Simulation summary

The V_{Sc}–Si_{Sc} pair in cubic scandium(III) oxide was studied in PBE0 (remark: the host may rearrange around Si_Sc–v_Sc(+3); the host may rearrange around v_Sc(+2); a lower state of v_Sc(+2) may be missing), where its association energy (positive if bound) for (Si_{Sc}–V_{Sc}) (q = +3) from Si_{Sc} (q = +1) + V_{Sc} (q = +2) equals 0.87 eV.
Within HSE, the (210) surface of Mg3HgSe4 (space group P-43m) (ending in half a plane of Mg over Se, Mg (out of MgHg) and Se, from the bulk band edges) is found to have a surface electron affinity of 4.66 eV.
Within r²SCAN+rVV10, the cubic Cu₃TaSe₄(100)/cubic Cs₂TeBr₆(100) interface is found to have a shortest film–substrate distance of 2.32 angstrom.
Within r²SCAN, Ir₈Cr (space group #139) is found to have a logarithmic derivative of the magnetic moment with respect to volume of 3.94 and an incompressibility K of 341 GPa.
orthorhombic lanthanum ytterbium oxide (space group #62) was studied in r²SCAN, where its onset of opposite-spin states below the top of the valence band equals 0.55 eV and its energy separation between the spin-up and spin-down conduction band minima equals 3.30 eV.
SrAgCl4 (space group Pmmn) was studied in r²SCAN+rVV10, where its intensity reflection coefficient at 450 nm equals 6 %, its intensity reflection coefficient at 550 nm equals 18 %, its intensity reflection coefficient at 633 nm equals 26 % and its intensity reflection coefficient at 650 nm equals 27 %.
Within r²SCAN, Au₃GeP₇ (space group #11) is found to have a C11 of 178 GPa, a C12 of 68.1 GPa, a C13 of 50.2 GPa, a C22 of 166 GPa, a C23 of 46.6 GPa and a C33 of 199 GPa.
NpY₂Cs₂S₆ (space group #12) was studied in r²SCAN+rVV10, where its mh* (∥ b) equals 3.5 m_0 and its hole eff. mass (a direction) equals 9.5 m_0.
ZrZn5 (space group Cmmm) was studied in r²SCAN (remark: without LO-TO splitting), where its maximum zone-center phonon frequency (no LO-TO splitting) equals 231 cm⁻¹.
Within r²SCAN, MoPd9Ag2 (space group P4/mmm) is found to have a V/N of 15.3 Å^3/atom.
CoK₂Si₃O₈ (space group #1) was studied in r²SCAN+U, where its E_f equals -2.69 eV atom⁻¹.
A (001) surface slab of Co₂Mn₃ (thickness ≈ 9 Å, indexed as {11-21} in the underlying hexagonal cell, Ir substituted for the outermost Co) was studied in BEEF-vdW (remark: doubtful), where its net spin moment equals 0.81 Bohr magnetons per atom.
AlCo₅La₁₂ (space group #12) was studied in r²SCAN, where its D_calc equals 6.59 g/cc.
HgBaK₂As₂ (space group #26) was studied in r²SCAN+rVV10, where its real part of the dielectric function at 633 nm equals 9.5 and its optical dielectric constant (imaginary part, 633 nm) equals 11.
Holes in ZnInGeAs3 (space group Cm) was studied in HSE06 with spin–orbit coupling, where its maximum power factor per unit relaxation time (PF/τ) for Seebeck magnitudes ≥ 100 μV/K at 300 K equals 4.4 ×10¹⁰ W/(m K² s), its maximum power factor per unit relaxation time (PF/τ) for Seebeck magnitudes ≥ 100 μV/K at 600 K equals 19 ×10¹⁰ W/(m K² s) and its maximum power factor per unit relaxation time (PF/τ) for Seebeck magnitudes ≥ 100 μV/K at 900 K equals 41 ×10¹⁰ W/(m K² s).
matlockite-type calcium chloride fluoride was studied in r²SCAN, where its wavenumber of the most intense infrared band equals 252 cm⁻¹, its integrated intensity of the strongest infrared absorption band equals 403 km/mol, its infrared intensity sum equals 851 km/mol and its wavenumber of the highest-lying longitudinal polar phonon equals 440 cm⁻¹.
Within r²SCAN, NiCoGe (space group #62) is found to have an EFG Vzz (Co) of 2.83 ×10²¹ V/m², an EFG asymmetry parameter η at the Co site of 0.86, an abs(CQ) for Co of 28.8 MHz, a highest nuclear quadrupole resonance frequency of cobalt of 5.68 MHz, an EFG Vzz (Ni) of -1.96 ×10²¹ V/m² and an EFG asymmetry parameter η at the Ni site of 0.85.
Within r²SCAN, the MnP-type palladium monogermanide(111) surface is found to have a work function of 4.66 eV.
Within r²SCAN, SnPdS (space group #198) (600 K) is found to have a wavenumber below which vibrational modes carry 50% of the heat current of 47 cm⁻¹ and a wavenumber below which vibrational modes carry 90% of the heat current of 89 cm⁻¹.
The Hᵢ defect in Ni₁₆Y₆Ge₇ (space group #225) was studied in r²SCAN (remark: in a cell of 29 atoms), where its interstitial hydrogen binding energy equals 1.23 eV and its volume change on inserting one H atom equals -1.9 Å³.
Within r²SCAN, Co₂Sc₂Ge (space group #71) (remark: metallic, and in good metals electrons carry most of the heat) is found to have a ratio of bulk modulus to shear modulus of 2.15, a longitudinal sound velocity vL of 5.69 km/s, a shear wave velocity of 3.05 km/s, an average elastic wave velocity vm of 3.40 km/s, a characteristic Debye temperature Θ of 404 K and a κL,min of 1.0 W/(m·K).
TaNbFe2 (space group Fm-3m) was studied in r²SCAN, where its Fermi-level density of states g(EF) in the presence of SOC equals 0.74 per eV per atom and its atomization energy per atom with SOC equals 5.77 eV atom⁻¹.
Within HISS, Ba2MnP2O8 (space group C2/m) (-1.6% biaxial strain in the (001) plane) is found to have a directionally averaged hole effective mass (harmonic mean) of 1.784 m_0, a highest spin magnetic moment among all atomic sites of 4.354 Bohr magnetons, a strain energy of 4.241 meV atom⁻¹ and an average in-plane normal stress (+ tensile, − compressive) of -2.670 GPa.
Within r²SCAN, Ta₃O₂ (space group #123) is found to have a D_calc of 13.21 g/cc, an energy relative to competing phases of 268 meV atom⁻¹, an E_coh per atom of 7.39 eV atom⁻¹ and a density of states at the Fermi level of 0.52 per eV per atom.
Within SevenNet-l3i5 (machine-learned potential), Hf3Mn3Ru4Ir2 (space group P4/mmm) (remark: without LO-TO splitting) is found to have a maximum zone-center phonon frequency (no LO-TO splitting) of 217 cm⁻¹.
C12H32CuLi2O18 (space group P1) was studied in r²SCAN+rVV10, where its average electron effective mass equals 15.00 m_0.
VUC₂ (space group #62) was studied in r²SCAN, where its K0 equals 248 GPa.
the PtZr₄Si(101) surface (space group #124) (thickness t = 6.2 Å) was studied in WC, where its work function equals 3.19 eV.
Within HSE, CuSO₄·H₂O (space group #2) is found to have a calculated minimum direct band gap of 4.27 eV.
Sc₃LiO₄ (space group #221) was studied in r²SCAN+rVV10, where its K0 equals 189 GPa.
BiCaO₂Cl (space group #11) was studied in r²SCAN, where its lattice parameter along the a axis equals 6.432 angstrom, its cell length b equals 4.106 angstrom, its cell parameter along the c axis equals 7.759 angstrom, its D_calc equals 5.308 g/cc, its average nearest-neighbor distance equals 2.296 angstrom and its lattice parameter β (conventional cell) equals 104.9 °. Measurements on it find a = 7.731, b = 4.123, c = 6.398 Å (X-ray and neutron powder diffraction, on the paper's own axes).
W(110) deposited on TaN-terminated TaN(0001) (ε-TaN type) was studied in r²SCAN+rVV10, where its work of interfacial separation per unit area equals 4.01 J m-2, its work of adhesion (capped at twice the metal surface energy) equals 4.01 J m-2, its θc equals 88.6 ° and its interfacial separation equals 1.89 angstrom.